Simulation summary

When Ag₂CdGeCl₆ (R3) is calculated with WC, the mean atomic volume is 23 Å³/atom.

We ran MACE-MPA-0 (machine-learned potential) on NiPdSe2 (Pnnm) and found that its mean atomic volume is 17 Å³/atom.

We ran DFT-r2SCAN on iron tetraphosphide (C222₁) and found that its mean atomic volume is 14 Å³/atom. Measurements on it find a volume of 14.13 Å³/atom (diffraction).

We ran r2SCAN+rVV10 on Sn4Te2SeS (P2/m) and found that its mean atomic volume is 28 Å³/atom.

When indium tribromide (C2/m) is calculated with DFT-HSE06, the mean atomic volume is 37 Å³/atom. In the lab, it shows a volume of 30.33 Å³/atom (diffraction).

When ScZr₂PdCu₂Al₃ (Amm2) is calculated with DFT-HSE06, the mean atomic volume is 17 Å³/atom.

We ran r2SCAN+U on LaAgCu₂F₈ (I4̄) and found that its mean atomic volume is 14 Å³/atom.

We ran BLYP on YPt2Al (P63/mmc) and found that its mean atomic volume is 20 Å³/atom.

We ran DFT-r2SCAN on Y₁₂Re₅C₁₅ (P6̄2m) and found that its mean atomic volume is 16 Å³/atom.

When RuRh₃Zn₂ (P4/mmm) is calculated with DFT-r2SCAN, the mean atomic volume is 13 Å³/atom.

When Ni(SO₄)₂ (R3) is calculated with r2SCAN+U, the mean atomic volume is 14 Å³/atom.

When NiSb₂Te₅ (P1̄) is calculated with r2SCAN+rVV10, the mean atomic volume is 30 Å³/atom.

We ran DFT-r2SCAN on La3Pt8Ag (R3m) and found that its mean atomic volume is 19 Å³/atom.

When CsLaSi₄ (P3̄m1) is calculated with DFT-r2SCAN, the mean atomic volume is 26 Å³/atom.

When AlAsSiS (P3m1) is calculated with r2SCAN+rVV10, the mean atomic volume is 23 Å³/atom.

We ran DFT-r2SCAN on Pb₃SrO₄ (Cmmm) and found that its mean atomic volume is 18 Å³/atom.